Simulation summary

InGa [Pmmm] / DFT-r2SCAN / indium electric field gradient (V<sub>zz</sub>) 1.12 ×10²¹ V/m² / (V<sub>xx</sub> − V<sub>yy</sub>)/V<sub>zz</sub> at the In site 0.22 / In quadrupolar coupling magnitude 21.0 MHz / position of the highest-frequency peak in the indium NQR spectrum 3.48 MHz / gallium electric field gradient (V<sub>zz</sub>) -1.30 ×10²¹ V/m² / (V<sub>xx</sub> − V<sub>yy</sub>)/V<sub>zz</sub> at the Ga site 0.46
monoclinic NbLaO<sub>4</sub>, +2.4% (001) biaxial strain / DFT (LDA) / theoretical band gap 4.14 eV; vs measured: NbLaO4 (C2/c): optical gap = 4.35 eV (from a fit that allows for excitons, at an unstated temperature, by diffuse reflectance, on a powder)
orthorhombic CuTi<sub>2</sub>B<sub>2</sub> [Cmmm, orthorhombic] / DFT-r2SCAN / Re(ε) at 633 nm 5.5 / imaginary permittivity ε″ at 633 nm 18
cubic Al<sub>2</sub>Hg [Fm-3m, cubic] / DFT-r2SCAN (remark: without LO-TO splitting) / maximum zone-center phonon frequency (no LO-TO splitting) 227 1/cm
orthorhombic Pd<sub>4</sub>BaAs<sub>2</sub> [Cmmm, orthorhombic] / DFT-r2SCAN / Re(ε) at 633 nm 1.1 / imaginary permittivity ε″ at 633 nm 12
tetragonal Bi<sub>4</sub>AuAg<sub>3</sub>Ba<sub>2</sub> [P-4m2, tetragonal] / r2SCAN+rVV10 / mean Bader effective charge Q<sub>B</sub> of Ba 1.32 e / mean Bader effective charge Q<sub>B</sub> of Ag -0.29 e / mean Bader effective charge Q<sub>B</sub> of Au -0.68 e / mean Bader effective charge Q<sub>B</sub> of Bi -0.27 e
SiO<sub>2</sub>(001) [P4<sub>1</sub>2<sub>1</sub>2]/hexagonal CuI(11-20) stack / r2SCAN+rVV10 / shortest distance across the interface 1.89 angstrom
trigonal TaBiSrO<sub>6</sub> [P-31c, trigonal] / DFT-r2SCAN / B/G 2.29 / speed of sound (longitudinal) 4.53 km/s / transverse sound velocity 2.38 km/s / mean sound velocity v<sub>m</sub> 2.66 km/s / θ<sub>Debye</sub> 319 K / κ<sub>ph</sub>,min 0.84 W m-1 K-1
triclinic FeMg<sub>2</sub>TeO<sub>6</sub> [P1, triclinic], at a temperature of 600 K / r2SCAN+U / phonon frequency below which 50% of the heat is carried 81 1/cm / phonon frequency below which 90% of the heat is carried 172 1/cm
monoclinic TiSrBaTe<sub>2</sub>Se<sub>2</sub> [P2<sub>1</sub>, monoclinic] / optB88-vdW / volume 34.3 A^3/atom
monoclinic SnScF<sub>7</sub> [P2<sub>1</sub>, monoclinic] / DFT-r2SCAN / single-crystal elastic constant C46 8.6 GPa
CaB2C2 [I4/mcm], holes / r2SCAN with spin–orbit coupling (remark: The undoped crystal's own electrons and holes change the coefficient by 10 μV/K or more up to 10¹⁸ per cm³ at 600 K and up to 10¹⁹ at 900 K, and the second set's often at heavier doping and lower temperature too. Those values hang on the gap, and on giving electrons and holes the same relaxation time. r2SCAN usually makes a gap too narrow. HSE06 gives these bands a gap of 0.98 eV) / Seebeck coefficient (1e+18 cm⁻³ doping, 300 K) 568 μV/K / Seebeck coefficient (1e+19 cm⁻³ doping, 300 K) 371 μV/K / Seebeck coefficient (1e+20 cm⁻³ doping, 300 K) 186 μV/K / Seebeck coefficient (1e+21 cm⁻³ doping, 300 K) 67 μV/K
tetragonal Mn<sub>5</sub>Mo<sub>2</sub>WB<sub>2</sub> [P4/mbm, tetragonal] / DFT-r2SCAN / volume 11.7 A^3/atom
orthorhombic SnCa<sub>2</sub>Te<sub>4</sub> [Pnma, orthorhombic] / r2SCAN+rVV10 / shortest Sn–Te distance 2.73 angstrom / shortest Ca–Te distance 3.12 angstrom
hexagonal InS [P6<sub>3</sub>/mmc, hexagonal] / r2SCAN with spin–orbit coupling / intrinsic S at T = 900 K (DOS scattering model) -694 μV/K
tetragonal Fe<sub>5</sub>MnSc<sub>2</sub>B<sub>2</sub> [P4/mbm, tetragonal] / DFT-r2SCAN / Sc local moment -0.38 μB / Mn local moment 3.21 μB / B local moment -0.17 μB
Sr8Ni [Fm-3m] / DFT-r2SCAN / magnetic moment 0.11 μB per atom
orthorhombic Cu<sub>5</sub>Mg<sub>3</sub> [Cmmm, orthorhombic] / DFT-r2SCAN / plasma frequency 8.03 eV / RMS Fermi velocity 10.7 ×10⁵ m/s / bulk resistivity × electron mean free path 8.41 ×10⁻¹⁶ Ω m² / minimum plasma frequency 7.74 eV / ħω_p (max) 8.23 eV / resistivity–mean free path product along the best axis 8.21 ×10⁻¹⁶ Ω m²
tetragonal Zn<sub>3</sub>RuY<sub>4</sub> [P4/mmm, tetragonal] / r2SCAN-L / volume 21.8 A^3/atom
CdCl2-type CoCl2 [R-3m] / revPBE+D3 (remark: D3 may have made this false) / volume 20.0 A^3/atom; vs measured: volume = 21.09 Å³/atom (diffraction)
monoclinic AuAgS<sub>2</sub> [C2/m, monoclinic] / r2SCAN+rVV10 / density of states at the Fermi level with spin-orbit coupling 0.09 per eV per atom
ZrPoO [P4/nmm] / DFT-HSE06 / theoretical E<sub>g</sub> (direct) 1.30 eV / theoretical band gap in the presence of spin-orbit coupling 0.20 eV / theoretical smallest same-k valence-to-conduction gap with SOC 0.61 eV
tetragonal La<sub>2</sub>SiON<sub>2</sub>Cl<sub>2</sub> [I-4, tetragonal] / r2SCAN+U, at the ground state's structure / estimated energy separation from the Ce³⁺ 5d state to the conduction band minimum 0.46 eV
tetragonal RhNiCaAs<sub>2</sub> [P4/nmm, tetragonal] / DFT-r2SCAN / N(E<sub>F</sub>) 0.62 per eV per atom
NaTcCl5 [C2/c] / r2SCAN+rVV10 / average Bader volume per Na atom 10.2 Å^3 / average Bader volume per Tc atom 12.5 Å^3 / average Bader volume per Cl atom 28.9 Å^3
trigonal Mg<sub>2</sub>SrAsP [P-3m1, trigonal], superlattice with a 2 + 2 repeat / DFT-HSE06 / theoretical band gap 1.94 eV
monoclinic Ga<sub>3</sub>GeO<sub>6</sub> [Cm, monoclinic] / DFT-r2SCAN / incompressibility 163 GPa
monoclinic Hg<sub>2</sub>Cl<sub>5</sub> [C2/c, monoclinic] / r2SCAN+rVV10 / average Bader volume per Hg atom 24.6 Å^3 / average Bader volume per Cl atom 29.5 Å^3
tetragonal SrBa<sub>2</sub> [I4/mmm, tetragonal] / DFT-r2SCAN / plasma frequency 1.91 eV / RMS Fermi velocity 3.46 ×10⁵ m/s / bulk resistivity × electron mean free path 50.5 ×10⁻¹⁶ Ω m² / minimum plasma frequency 1.69 eV / ħω_p (max) 2.28 eV / resistivity–mean free path product along the best axis 36.6 ×10⁻¹⁶ Ω m²
CaCO<sub>3</sub>(10−14) (calcite structure) with an Ir(111) overlayer / r2SCAN+rVV10 (remark: this method failed a lab check: a work of adhesion's change between two substrates) / ideal work of separation (W<sub>sep</sub>) 0.820 J/m² / W<sub>adh</sub> (upper limit 2 × metal surface energy) 0.820 J/m² / equilibrium wetting angle θ<sub>eq</sub> 136 deg
cubic YNiBi(110)/half-Heusler YPtSb(110) stack / r2SCAN+rVV10 / separation work 2.85 J/m² / shortest distance across the interface 2.67 angstrom / interface dipole potential -0.240 eV
cubic InSb(110)/rhombohedral NaHoS<sub>2</sub>(10-14) stack / r2SCAN+rVV10 / separation work 0.32 J/m² / shortest distance across the interface 2.73 angstrom / interface dipole potential 0.39 eV